First-principles data

compound & symmetry & system & theory & remark & result \\
\hline
Ba$_{3}$In$_{2}$O$_{9}$W & P-3m1 & ion: H, by: interstitial, directions: 1 & a search for hops corrected in HSE06 (with a learned potential, which alone relaxed some or all structures) & - & migration barrier for interstitial H along the easiest path, by HSE06 0.31 eV \\
Tb3Ni7B2 & P63/mmc & - & DFT (r2SCAN) & - & width of hyperbolic range 0.00 eV; mean interband ε2 from 800 to 2500 nm 46 \\
As$_{4}$BaRe$_{4}$Ta$_{6}$ & P4/mmm & - & r²SCAN+rVV10 & - & density 13.06 g/cm³; energy above competing phases 143 meV/atom; cohesive energy 6.94 eV/atom; states at Fermi level 0.36 per eV per atom \\
MgV6S12 & P21/m & double counting: fixed, bands: r2scan, kelvin: 600 & r²SCAN+DMFT at 600 K with a fixed double counting & - & magnetic ions' share of the states at the poorer edge of the gap by DMFT, taken as 0 if there is no gap or a wide band sets it 0.00 % \\
Mn$_{2}$O$_{6}$Y & P-31m & - & hybrid DFT (HSE06) & - & density of states within about 0.2 eV of the Fermi level 0.340 states/eV per atom; spin polarisation near the Fermi level 100 %; largest spin moment on one atom 2.555 μB \\
rubidium carbodiimide (Rb$_{2}$CN$_{2}$) & C2/m & - & DFT (r2SCAN) & - & mean electron mass 0.61 m_e \\
AgCdInSe3 & Cm & - & r²SCAN+rVV10 & - & mean electron mass 0.07 m_e \\
Ca8RhSn2 & C2/m & - & DFT (r2SCAN) & - & energy of formation -0.48 eV/atom \\
ZrRhPdZn & F-43m & - & DFT (r2SCAN) & - & mean Bader basin volume (Zr) 12.6 Å³; mean Bader basin volume (Rh) 19.5 Å³; mean Bader basin volume (Pd) 18.5 Å³; mean Bader basin volume (Zn) 12.8 Å³ \\
hexagonal gallium nitride & - & pair made of a Ca atom occupying a Ga lattice site and a Sc atom occupying a Ga lattice site & DFT (r2SCAN) & - & binding energy (positive if they attract) (Ca_Ga(0) + Sc_Ga(0) → Ca_Ga–Sc_Ga(0)) 0.01 eV; binding energy (positive if they attract) (Ca_Ga(-1) + Sc_Ga(0) → Ca_Ga–Sc_Ga(-1)) 0.03 eV \\
Zn$_{2}$Zr & P6/mmm & - & DFT (r2SCAN) & - & states at the Fermi level per eV per atom of its element (Zr 4d) 1.57; states at the Fermi level per eV per atom of its element (Zn 3d) 0.024 \\
C$_{2}$GaNb$_{4}$ & R-3m & - & DFT (r2SCAN) & - & highest phonon energy 79 meV \\
Mn5Ga8 & R3m & - & DFT (r2SCAN) & - & net moment 0.00 μB/atom \\
strontium metatantalate (SrTa$_{2}$O$_{6}$) & P4/mmm & holes & r²SCAN+SOC & - & Seebeck coefficient at 600 K (doping 1e+18 per cm³) 785 μV/K; Seebeck coefficient at 600 K (doping 1e+19 per cm³) 586 μV/K; Seebeck coefficient at 600 K (doping 1e+20 per cm³) 389 μV/K; Seebeck coefficient at 600 K (doping 1e+21 per cm³) 194 μV/K \\
Ag$_{6}$Ge$_{2}$NiO$_{6}$ & P-31m & - & DFT (r2SCAN) & - & width of the clear window above the lowest plasmon 0.67 eV; width of the hyperbolic range of photon energy 1.94 eV; chroma C* 43; lightness L* 69; redness a* 14; yellowness b* 40 \\
Sr3Cu3(PO4)4 & P21/c & Cu 2p core level, reference: copper, in space group 225 & DFT (r2SCAN) & Divalent Cu's line probably comes out about 1.5 eV too low, so even the shift's sign may be wrong & initial state part of the shift -0.65 eV \\
CsCeCrO4 & Imma & - & r²SCAN+U & - & energy above hull 313 meV/atom; density 5.70 g/cm³ \\
GaMg$_{15}$ & P-6m2 & - & DFT (r2SCAN) & - & plasma frequency 5.70 eV; rms Fermi velocity 8.72 ×10⁵ m/s; resistivity times mean free path 14.0 ×10⁻¹⁶ Ω m²; lowest plasma frequency 5.69 eV; highest plasma frequency 5.70 eV; resistivity times mean free path along best axis 13.9 ×10⁻¹⁶ Ω m² \\
CaPtP & Pmc21 & holes & r²SCAN+SOC & The undoped crystal's own electrons and holes change the coefficient by 10 μV/K or more up to 10²⁰ per cm³ at 300 K, up to 10²⁰ at 600 K and up to 10²¹ at 900 K, and the second set's often at heavier doping and lower temperature too. Those values, of which some even have their sign reversed, hang on the overlap, and on giving electrons and holes the same relaxation time. r2SCAN can close a real gap. HSE06 gives these bands no gap & highest power factor over relaxation time (300 K) 1.4 ×10¹⁰ W/(m K² s); highest power factor over relaxation time (600 K) 3.6 ×10¹⁰ W/(m K² s); highest power factor over relaxation time (900 K) 6.9 ×10¹⁰ W/(m K² s) \\
B$_{2}$CaCoNi & I-4m2 & - & DFT (r2SCAN) & - & mean Bader charge (Ca) 1.40 e; mean Bader charge (Co) -0.11 e; mean Bader charge (Ni) -0.18 e; mean Bader charge (B) -0.55 e \\
Al$_{2}$MnTe$_{4}$ & I-4 & at T = 300 K & r²SCAN+rVV10 & - & lattice thermal conductivity 4.6 W/(m K); isotopically pure lattice thermal conductivity 4.7 W/(m K); lattice thermal conductivity in 100 nm grains 2.6 W/(m K); lattice thermal diffusivity 3.8 mm²/s; isochoric heat capacity 1.23 MJ/(m³ K); heat capacity weighted anharmonic linewidth percent of frequency 0.83 \\
Cs2HfTe3 & Cmcm & - & hybrid DFT (HSE06) & - & calculated least direct gap 1.67 eV \\
ordered BeGeAs$_{0.5}$P$_{1.5}$ & C2 & P vacancy, 2b (0 0.78 0.5), allowed μ$_{i}$ giving the lowest defect E$_{form}$ & r²SCAN with HSE06 band edges & - & formation energy with Fermi level at valence band top (charge +1) 1.27 eV; formation energy with Fermi level at valence band top (charge 0) 1.92 eV; formation energy with Fermi level at valence band top (charge -1) 2.95 eV \\
Ga$_{3}$N$_{2}$Sb & Cmc2$_{1}$ & - & DFT (PBEsol) & - & lowest optical phonon at the zone centre (negative if imaginary) 78.24 cm⁻¹ \\
Bi$_{2}$Si$_{2}$Zr$_{5}$ & Cmce & - & DFT (r2SCAN) & - & wavelength (dip in reflectance) 450 nm; reflectance (dip in reflectance) 41 % \\
BeCdS$_{2}$ & I-42d & electron trapped by its own lattice distortion & DFT (r2SCAN) & no self-trapped carrier was found & trapping energy 0.00 eV \\
FeO$_{5}$ScSr$_{2}$ & Cmc2$_{1}$ & at T = 300 K & r²SCAN+U & - & lattice thermal conductivity within one 100 nm grain (a) 5.1 W/(m K); lattice thermal conductivity within one 100 nm grain (b) 2.2 W/(m K); lattice thermal conductivity within one 100 nm grain (c) 2.3 W/(m K) \\
AlMg$_{3}$ & I4/mmm & - & DFT (r2SCAN) & - & energy of formation 0.02 eV/atom \\
BNa$_{2}$O$_{5}$U & Cmcm & - & r²SCAN+U and HSE06 & - & static permittivity 12.7 \\
Ba$_{2}$BiInS$_{5}$ & Cmc2$_{1}$ & - & r²SCAN+SOC & - & undoped Seebeck coefficient (900 K) -178 μV/K \\
Ga$_{2}$NiSe$_{4}$ & P-3m1 & - & r²SCAN+rVV10 & - & mean Bader charge (Ni) 0.71 e; mean Bader charge (Ga) 1.04 e; mean Bader charge (Se) -0.70 e \\
Rb2NaBr3 & C2/c & - & r²SCAN+rVV10 & - & electron mass (along c) 0.37 m_e; electron mass (along b) 0.38 m_e; electron mass (normal to the bc plane) 0.38 m_e \\